Simulation summary

When Ir3Si [#221] is calculated with PBEsol, the elastic constant C44 is 187.6 GPa, the Drude plasma energy (mean over directions) is 5.161 eV, the resistivity times mean free path, ρλ (mean over directions) is 8.386 10⁻¹⁶ Ω m², the Poisson's ratio (Hill average) is 0.302, the longitudinal speed of sound in a polycrystal is 5.370 km/s and the transverse speed of sound in a polycrystal is 2.860 km/s. When NaNCO [R3m] (at 7.5 GPa) is calculated with PBEsol, the elastic constant C44 is -30.41 GPa. We ran PET-OMAD-S (machine-learned potential) on ZrHfC2 [P4/mmm] and found that its elastic constant C44 is 115.0 GPa, its Poisson's ratio (Hill average) is 0.231, its longitudinal speed of sound in a polycrystal is 6.563 km/s, its transverse speed of sound in a polycrystal is 3.883 km/s and its elastic Debye temperature is 552.0 K. We ran LDA on VRuSi [#216] and found that its elastic constant C44 is 48.23 GPa, its Poisson's ratio (Hill average) is 0.409, its longitudinal speed of sound in a polycrystal is 6.228 km/s, its transverse speed of sound in a polycrystal is 2.438 km/s and its elastic Debye temperature is 335.4 K. We ran PBEsol on Li2PtIn [#216] and found that its elastic constant C44 is 48.62 GPa and its Poisson's ratio (Hill average) is 0.364. We ran PBEsol on fcc Ag (at 3 GPa) and found that its elastic constant C44 is 61.53 GPa, its Poisson's ratio (Hill average) is 0.367, its longitudinal speed of sound in a polycrystal is 4.165 km/s, its transverse speed of sound in a polycrystal is 1.907 km/s and its elastic Debye temperature is 252.5 K. As measured, Ag (Fm-3m) at ambient pressure has a Poisson's ratio of 0.37 (polycrystal, 295 K) and a longitudinal speed of sound of 3704 m/s (isotropic, derived from tabulated elastic moduli). As measured, Ag (fcc, Fm-3m) at ambient pressure has a C44 of 46.1 GPa (298 K), a transverse speed of sound of 1690 m/s and a Debye temperature of 215 K. We ran PET-OMAD-S (machine-learned potential) on GaB2P3 [#156] and found that its elastic constant C44 is 43.58 GPa, its Poisson's ratio (Hill average) is 0.283, its Vickers hardness (empirical estimate) is 9.433 GPa, its longitudinal speed of sound in a polycrystal is 7.548 km/s, its transverse speed of sound in a polycrystal is 4.153 km/s and its elastic Debye temperature is 570.7 K. We ran PET-OMAD-S (machine-learned potential) on In [I4/mmm] (at 4 GPa) (remark: doubtful: it relaxed to a cell whose proportions differ from the given one's by over 8%) and found that its elastic constant C44 is 18.40 GPa, its Poisson's ratio (Hill average) is 0.433, its longitudinal speed of sound in a polycrystal is 2.970 km/s, its transverse speed of sound in a polycrystal is 1.024 km/s and its elastic Debye temperature is 120.8 K. As measured, In (A6 (tetragonal), I4/mmm) at ambient pressure has a longitudinal speed of sound of 2460 m/s and a transverse speed of sound of 710 m/s. As measured, In (I4/mmm) at ambient pressure has a C44 of 6.55 GPa (single crystal, 293 K) and a Poisson's ratio of 0.441 (polycrystal, 298 K). As measured, In (tetragonal, I4/mmm) at ambient pressure has a Debye temperature of 109 K (approximate). When IrCuAl [#156] is calculated with SevenNet-0 (machine-learned potential), the elastic constant C44 is 39.03 GPa, the Poisson's ratio (Hill average) is 0.388, the longitudinal speed of sound in a polycrystal is 4.733 km/s, the transverse speed of sound in a polycrystal is 2.025 km/s and the elastic Debye temperature is 286.3 K. When La2PdCuSb4 [#115] is calculated with PET-MAD-S 1.6 (machine-learned potential), the elastic constant C44 is 12.67 GPa. We ran PET-OMAD-S (machine-learned potential) on Hg3STe2 [#119] and found that its elastic constant C44 is 17.30 GPa, its Poisson's ratio (Hill average) is 0.375, its longitudinal speed of sound in a polycrystal is 2.789 km/s, its transverse speed of sound in a polycrystal is 1.246 km/s and its elastic Debye temperature is 132.8 K. When half-Heusler HfNiSi is calculated with PBE, the elastic constant C44 is 88.01 GPa, the Poisson's ratio (Hill average) is 0.264, the longitudinal speed of sound in a polycrystal is 5.474 km/s, the transverse speed of sound in a polycrystal is 3.102 km/s and the elastic Debye temperature is 405.8 K. We ran PET-OMAD-S (machine-learned potential) on δ-Al3Ni2 [P-3m1] and found that its elastic constant C44 is 88.10 GPa, its Poisson's ratio (Hill average) is 0.228, its longitudinal speed of sound in a polycrystal is 7.135 km/s, its transverse speed of sound in a polycrystal is 4.236 km/s and its elastic Debye temperature is 586.5 K. When Mg2Ni3B [#166] is calculated with SevenNet-0 (machine-learned potential), the elastic constant C44 is 36.18 GPa, the Poisson's ratio (Hill average) is 0.342, the longitudinal speed of sound in a polycrystal is 6.209 km/s, the transverse speed of sound in a polycrystal is 3.041 km/s and the elastic Debye temperature is 446.1 K. We ran PET-OMAD-S (machine-learned potential) on TiAl [I41/amd] and found that its elastic constant C44 is 54.96 GPa and its Poisson's ratio (Hill average) is 0.321. In the lab, TiAl (γ, P4/mmm) shows a Poisson's ratio of 0.238. We ran PBE on Ti2MoPt [Fm-3m] and found that its elastic constant C44 is 75.42 GPa, its Poisson's ratio (Hill average) is 0.301, its longitudinal speed of sound in a polycrystal is 5.495 km/s, its transverse speed of sound in a polycrystal is 2.931 km/s and its elastic Debye temperature is 390.9 K. We ran PBEsol on L21 ScNi2Sn and found that its elastic constant C44 is 80.74 GPa, its Poisson's ratio (Hill average) is 0.323, its longitudinal speed of sound in a polycrystal is 5.278 km/s, its transverse speed of sound in a polycrystal is 2.698 km/s and its elastic Debye temperature is 367.1 K. We ran LDA on half-Heusler TiPdGe and found that its elastic constant C44 is 81.58 GPa, its Poisson's ratio (Hill average) is 0.339, its longitudinal speed of sound in a polycrystal is 5.621 km/s, its transverse speed of sound in a polycrystal is 2.772 km/s and its elastic Debye temperature is 363.7 K. We ran PET-OMAD-S (machine-learned potential) on HfMoCN [P3m1] and found that its elastic constant C44 is 129.2 GPa, its Poisson's ratio (Hill average) is 0.255, its longitudinal speed of sound in a polycrystal is 6.571 km/s, its transverse speed of sound in a polycrystal is 3.768 km/s and its elastic Debye temperature is 560.9 K. We ran PET-OMAD-S (machine-learned potential) on wurtzite AlN [P63mc] and found that its elastic constant C44 is 104.1 GPa, its Poisson's ratio (Hill average) is 0.248, its longitudinal speed of sound in a polycrystal is 10.36 km/s, its transverse speed of sound in a polycrystal is 6.000 km/s and its elastic Debye temperature is 906.4 K. As measured, AlN (P63mc) has a C44 of 125 GPa, a Poisson's ratio of 0.239 (wurtzite), a longitudinal speed of sound of 10.7 km/s (ceramic, density 3.23 g/cm3), a transverse speed of sound of 6333 m/s (wurtzite) and a Debye temperature of 1150 K (298 K). We ran PET-OMAD-S (machine-learned potential) on RbTlO2 [R-3m] and found that its elastic constant C44 is 29.36 GPa, its Poisson's ratio (Hill average) is 0.335, its longitudinal speed of sound in a polycrystal is 3.820 km/s, its transverse speed of sound in a polycrystal is 1.902 km/s and its elastic Debye temperature is 249.0 K. When ordered Al0.5Ga0.5N [#166] is calculated with PET-OMAD-S (machine-learned potential), the elastic constant C44 is 128.9 GPa, the Poisson's ratio (Hill average) is 0.239, the longitudinal speed of sound in a polycrystal is 8.923 km/s, the transverse speed of sound in a polycrystal is 5.227 km/s and the elastic Debye temperature is 834.0 K. When rocksalt MgS (at 15 GPa) is calculated with PBEsol, the elastic constant C44 is 62.15 GPa, the Poisson's ratio (Hill average) is 0.258, the longitudinal speed of sound in a polycrystal is 8.817 km/s, the transverse speed of sound in a polycrystal is 5.035 km/s and the elastic Debye temperature is 674.6 K. When MoB2 [#194] is calculated with PET-OMAD-S (machine-learned potential), the elastic constant C44 is 207.3 GPa, the Poisson's ratio (Hill average) is 0.204, the longitudinal speed of sound in a polycrystal is 8.783 km/s, the transverse speed of sound in a polycrystal is 5.355 km/s and the elastic Debye temperature is 836.9 K. As measured, MoB2 (phase not stated) has a Debye temperature of 534 K (calorimetric, low-temperature heat capacity). We ran MACE-MPA-0 (machine-learned potential) on TiWAlC [P63mc] and found that its elastic constant C44 is 135.0 GPa, its Poisson's ratio (Hill average) is 0.263, its longitudinal speed of sound in a polycrystal is 6.662 km/s, its transverse speed of sound in a polycrystal is 3.779 km/s and its elastic Debye temperature is 527.0 K. When cubic LaH2 is calculated with PBE, the elastic constant C44 is 48.52 GPa, the Poisson's ratio (Hill average) is 0.287, the longitudinal speed of sound in a polycrystal is 4.682 km/s, the transverse speed of sound in a polycrystal is 2.560 km/s and the elastic Debye temperature is 343.9 K. Measurements on it find a Debye temperature of 243 K. When RbS2 [#139] is calculated with PBEsol, the elastic constant C44 is -10.78 GPa, the Drude plasma energy (mean over directions) is 2.820 eV, the Drude plasma energy (in the basal plane) is 1.954 eV, the Drude plasma energy (along c) is 4.027 eV, the resistivity times mean free path, ρλ (mean over directions) is 18.34 10⁻¹⁶ Ω m² and the resistivity times mean free path, ρλ (in the basal plane) is 33.04 10⁻¹⁶ Ω m². We ran PET-OMAD-S (machine-learned potential) on In2ScN3 [#164] and found that its elastic constant C44 is 86.89 GPa, its Poisson's ratio (Hill average) is 0.262, its longitudinal speed of sound in a polycrystal is 6.552 km/s, its transverse speed of sound in a polycrystal is 3.723 km/s and its elastic Debye temperature is 537.0 K. We ran PBEsol on cubic ReO3 (at 20 GPa) and found that its elastic constant C44 is 60.19 GPa, its Poisson's ratio (Hill average) is 0.321, its longitudinal speed of sound in a polycrystal is 8.299 km/s, its transverse speed of sound in a polycrystal is 4.266 km/s and its elastic Debye temperature is 612.9 K. Measurements on ReO3 (ReO3 type, Pm-3m) at ambient pressure find a C44 of 68 GPa (single crystal, 303 K, free vibration resonance). Measurements on ReO3 (cubic, Pm-3m) at ambient pressure find a Poisson's ratio of 0.235 (293 K, Hill average from single-crystal elastic constants, resonance) and a Debye temperature of 576.1 K (single crystal, 293 K, from elastic constants, from Hill average of single-crystal elastic constants, resonance). We ran GFN1-xTB (tight binding) on InB3N4 [#215] and found that its elastic constant C44 is 142.7 GPa, its Poisson's ratio (Hill average) is 0.287, its Vickers hardness (empirical estimate) is 18.65 GPa, its longitudinal speed of sound in a polycrystal is 8.970 km/s, its transverse speed of sound in a polycrystal is 4.901 km/s and its elastic Debye temperature is 806.8 K. When Pd [Fm-3m] is calculated with PBEsol, the elastic constant C44 is 75.87 GPa, the Drude plasma energy (mean over directions) is 7.465 eV, the resistivity times mean free path, ρλ (mean over directions) is 4.079 10⁻¹⁶ Ω m², the Poisson's ratio (Hill average) is 0.380, the longitudinal speed of sound in a polycrystal is 4.758 km/s and the transverse speed of sound in a polycrystal is 2.094 km/s. Measurements on it find a C44 of 71.7 GPa (fcc, 298 K), a plasma energy of 5.46 eV (Drude fit by eye to infrared optical constants), a Poisson's ratio of 0.39 (polycrystal, 295 K), a longitudinal speed of sound of 4540 m/s (fcc, 293 K) and a transverse speed of sound of 2.005 km/s (cubic, 0 K). We ran PBEsol on CsCl-type ScRu and found that its elastic constant C44 is 47.94 GPa, its Poisson's ratio (Hill average) is 0.337, its longitudinal speed of sound in a polycrystal is 5.537 km/s, its transverse speed of sound in a polycrystal is 2.746 km/s and its elastic Debye temperature is 364.8 K.